First-principles data

At the r2SCAN+rVV10 level, Zn3CdTe4 [P-43m] shows a volume at 300 K of 29.91 Å³/atom, a density at 300 K of 5.68 g/cm³, a static bulk modulus of 50 GPa, a bulk modulus at 0 K of 49 GPa, a bulk modulus at 300 K of 48 GPa and a heat capacity at constant pressure at 300 K of 194.4 J/(mol K). According to r2SCAN, trirutile Ta2MgO6 has a volume at 300 K of 11.51 Å³/atom, a density at 300 K of 7.73 g/cm³, a static bulk modulus of 194 GPa, a bulk modulus at 0 K of 190 GPa, a bulk modulus at 300 K of 187 GPa and a heat capacity at constant pressure at 300 K of 169.2 J/(mol K). Measurements on Ta2MgO6 (P42/mnm) find a volume of 11.38 Å³/atom (diffraction) and a bulk modulus of 205.8 GPa (powder, high-pressure synchrotron X-ray diffraction). According to r2SCAN, hexagonal WC has a volume at 300 K of 10.48 Å³/atom, a density at 300 K of 15.51 g/cm³, a static bulk modulus of 401 GPa, a bulk modulus at 0 K of 394 GPa, a bulk modulus at 300 K of 392 GPa and a heat capacity at constant pressure at 300 K of 35.4 J/(mol K). Experimentally, WC (P-6m2) has a volume of 10.38 Å³/atom (diffraction), a density of 15.5 g/cm³ (ceramic, true specific gravity), a bulk modulus of 384 GPa (WC type) and a heat capacity of 36.1 J/(mol K) (298 K). At the r2SCAN level, SnCaSr [Pnma] shows a volume at 300 K of 35.52 Å³/atom, a density at 300 K of 3.84 g/cm³, a static bulk modulus of 32 GPa, a bulk modulus at 0 K of 32 GPa, a bulk modulus at 300 K of 30 GPa and a heat capacity at constant pressure at 300 K of 74.1 J/(mol K). In experiments on it, the volume is 35.12 Å³/atom (diffraction). According to r2SCAN, IrIn6O12 [R-3] has a volume at 300 K of 12.36 Å³/atom, a density at 300 K of 7.59 g/cm³, a static bulk modulus of 170 GPa, a bulk modulus at 0 K of 166 GPa, a bulk modulus at 300 K of 164 GPa and a heat capacity at constant pressure at 300 K of 376 J/(mol K). At the r2SCAN level, cubic MgO2 shows a volume at 300 K of 9.55 Å³/atom, a density at 300 K of 3.26 g/cm³, a static bulk modulus of 143 GPa, a bulk modulus at 0 K of 137 GPa, a bulk modulus at 300 K of 135 GPa and a heat capacity at constant pressure at 300 K of 54.3 J/(mol K). As measured, it has a density of 3.3 g/cm³. At the r2SCAN+rVV10 level, Ge4TeSe3 [R3m] shows a volume at 300 K of 24.70 Å³/atom, a density at 300 K of 5.51 g/cm³, a static bulk modulus of 31 GPa, a bulk modulus at 0 K of 31 GPa, a bulk modulus at 300 K of 30 GPa and a heat capacity at constant pressure at 300 K of 195.2 J/(mol K). As measured, Ge4TeSe3 (alloy, P63mc) has a bulk modulus of 20 GPa (synchrotron powder XRD in a diamond anvil cell). At the r2SCAN level, W7Ta [Im-3m] shows a volume at 300 K of 16.16 Å³/atom, a density at 300 K of 18.85 g/cm³, a static bulk modulus of 306 GPa, a bulk modulus at 0 K of 304 GPa, a bulk modulus at 300 K of 302 GPa and a heat capacity at constant pressure at 300 K of 192.8 J/(mol K). At the r2SCAN+U+rVV10 level, MoSnO2 [P2/c] shows a volume at 300 K of 15.12 Å³/atom, a density at 300 K of 6.77 g/cm³, a static bulk modulus of 121 GPa, a bulk modulus at 0 K of 119 GPa, a bulk modulus at 300 K of 118 GPa and a heat capacity at constant pressure at 300 K of 83.6 J/(mol K). According to r2SCAN, Sc2SeS2 [Immm] has a volume at 300 K of 23.07 Å³/atom, a density at 300 K of 3.35 g/cm³, a static bulk modulus of 58 GPa, a bulk modulus at 0 K of 57 GPa, a bulk modulus at 300 K of 57 GPa and a heat capacity at constant pressure at 300 K of 115.0 J/(mol K). According to r2SCAN+U, VSc3O6 [R-3] has a volume at 300 K of 11.62 Å³/atom, a density at 300 K of 4.03 g/cm³, a static bulk modulus of 188 GPa, a bulk modulus at 0 K of 184 GPa, a bulk modulus at 300 K of 181 GPa and a heat capacity at constant pressure at 300 K of 192 J/(mol K). According to r2SCAN, L10 GaMn [P4/mmm] has a volume at 300 K of 14.36 Å³/atom, a density at 300 K of 7.21 g/cm³, a static bulk modulus of 99 GPa, a bulk modulus at 0 K of 96 GPa, a bulk modulus at 300 K of 91 GPa and a heat capacity at constant pressure at 300 K of 49.0 J/(mol K).